First-principles data

GaAs by r2SCAN meta-GGA (remark: without LO-TO splitting) → maximum zone-center phonon frequency (no LO-TO splitting) 265 cm-1 [experiment: highest zone-centre phonon 269.1 cm⁻¹ (polycrystal, 295 K, micro-Raman)]
GeTe<sub>2</sub> [P6<sub>3</sub>mc, #186] by DFT-LDA (remark: doubtful) → D(E) averaged from about 0.2 eV below to about 0.2 eV above E<sub>F</sub> 0.632 states/eV per atom
NbSiAs [P4/nmm, #129] by HSE06 + spin-orbit coupling → intrinsic S<sub>aa</sub>(300 K) 10 μV/K, intrinsic S<sub>aa</sub>(600 K) 2 μV/K, intrinsic S<sub>aa</sub>(900 K) -2 μV/K, undoped c-axis Seebeck coefficient at 300 K -18 μV/K, undoped c-axis Seebeck coefficient at 600 K -40 μV/K, undoped c-axis Seebeck coefficient at 900 K -50 μV/K
Au<sub>3</sub>K<sub>3</sub>Rb<sub>4</sub>O<sub>2</sub> [Immm, #71] by r2SCAN meta-GGA (remark: without LO-TO splitting) → maximum zone-center phonon frequency (no LO-TO splitting) 294 cm-1
C<sub>24</sub>H<sub>22</sub>K<sub>2</sub>O<sub>12</sub>P<sub>4</sub> [P-1, #2] by r2SCAN+rVV10 → bulk-to-shear modulus ratio 2.73, longitudinal sound velocity 4.21 km s⁻¹, transverse speed of sound 2.09 km s⁻¹, average acoustic velocity 2.34 km s⁻¹, Debye temperature 323 K, minimum lattice thermal conductivity 1.0 W m-1 K-1
Cmcm NiB(010) on Im-3m W(110) by r2SCAN+rVV10 → work of separation per unit area 4.57 J/m², shortest interatomic distance across the interface 2.22 Å, contact potential difference (CPD) 0.184 eV
chalcopyrite SnBeAs<sub>2</sub> by r2SCAN meta-GGA → shear modulus 47 GPa, elastic modulus (E) 114 GPa
HgZnS2 [Pna21] by GGA-PBEsol → mean atomic volume 22 Å3/atom
amorphous Al<sub>2</sub>O<sub>3</sub>-ZrO<sub>2</sub>-Ta<sub>2</sub>O<sub>5</sub>-Nb<sub>2</sub>O<sub>5</sub> (molar ratio 30.6:38.7:16.9:13.7) by r2SCAN+rVV10 (remark: a learned potential made the glass) → ε<sub>∞</sub> 4.13, ε<sub>s</sub> 17.1
cubic Si(111) grown on M-GdNbO<sub>4</sub>(22-1) by r2SCAN+rVV10 with HSE06 band edges (remark: 4f levels left out) → valence band offset of Si with respect to GdNbO<sub>4</sub> 4.31 eV, conduction band offset of Si with respect to GdNbO<sub>4</sub> 0.24 eV
MnRbBr<sub>2</sub>Cl [R-3m, #166] by r2SCAN+U+rVV10 shifted to the HSE06 gap → ordinary index n<sub>o</sub> at 589 nm (E ⊥ c) 1.84, RI at 589 nm (along c) 1.85
TaMg<sub>2</sub>LaN<sub>4</sub> [Pmn2<sub>1</sub>, #31] by r2SCAN meta-GGA (remark: signs depend on the cell's orientation) → ionic contribution to the Pockels coefficient r<sub>33</sub> 2.29 pm/V, ionic contribution to the Pockels coefficient r<sub>51</sub> -0.54 pm/V, ionic contribution to the Pockels coefficient r<sub>13</sub> -0.23 pm/V, ionic contribution to the Pockels coefficient r<sub>42</sub> -0.41 pm/V, ionic contribution to the Pockels coefficient r<sub>23</sub> 0.00 pm/V